formula  symmetry  case  measured  theory  result
rocksalt YS  -  biaxial ε∥ = -1.6%, (001) plane  unstrained YS (Fm-3m): volume = 20.65 Å³/atom (diffraction)  rev-vdW-DF2  volume per atom 20.2 Å3/atom
CsCuO  I4/mmm, tetragonal  -  -  PBEsol+U  orientationally averaged effective hole mass (harmonic average) 2.266 m_e
Pb3IF5  Cm  -  -  DFT (PBE)  calculated band gap 2.72 eV
Ca2BC2N2(CN)  Cm, monoclinic  -  -  r2SCAN meta-GGA  ΔEf -0.37 eV/atom
double perovskite Ba2CoWO6  -  -  saturation moment per atom = 0.21 μB (in a saturating field, 1.6 K, pulsed-field magnetization)  r²SCAN+U  magnetic moment per atom 0.00 Bohr magnetons per atom
Ba5Pd3Sn2  Cmcm, orthorhombic  (021)-oriented surface  -  r²SCAN+rVV10  surface formation energy 0.56 J/m2
Tb3Ni13B2  P6/mmm  -  -  DFT (PBE)  D_calc 9.01 g/cm³; energy relative to competing phases 3 meV per atom; Fermi-level density of states 0.72 per eV per atom
AgAuBr2Cl2  P21/c, monoclinic  -  -  rev-vdW-DF2  volume per atom 25.9 Å3/atom
Hf3Co2RhSn3  P-62m, hexagonal  -  -  r2SCAN meta-GGA  ΔEf -0.49 eV/atom
Ca2ReTcO6  R-3, rhombohedral  -  -  r2SCAN meta-GGA  maximum local magnetic moment 1.45 μ_B; spontaneous magnetization 0.00 T
wurtzite MgTe  P63mc, hexagonal  -  -  at 0 K, r²SCAN+rVV10  max. clamped EO coefficient rij 0.65 pm/V; constant-strain EO figure of merit n³r in the most favorable direction 7.3 pm/V; maximum clamped EO figure of merit n³r/εr (εr in the field direction) 0.98 pm/V
Rb2W2O7  P21/c, monoclinic  -  -  r²SCAN with independent particles and HSE06's gap, at 589 nm  Δn at 589 nm (for hν < direct Eg) 0.087; sub-direct-gap refractive index n(589 nm) 2.04
YPtP  P63/mmc, hexagonal  -  -  r2SCAN meta-GGA  ΔEf -1.52 eV/atom
scheelite-type HfSiO4  I41/a, tetragonal  -  HfSiO4 (I41/amd): volume = 10.73 Å³/atom (diffraction)  r2SCAN meta-GGA  volume per atom 9.6 Å3/atom
LiLuPtIn  F-43m  pair: In Lu  -  PET-MAD, in a cluster expansion on structures that the potential relaxed and DFT didn't  anti-site defect concentration at T = 1000 K (MLIP-trained CE) 0.0 %; ordering energy from an MLIP-based cluster expansion 110 meV per atom
B2 VRu  Pm-3m  -  volume = 13.50 Å³/atom (diffraction)  PET-OMat-S (machine-learned potential)  volume per atom 13.6 Å3/atom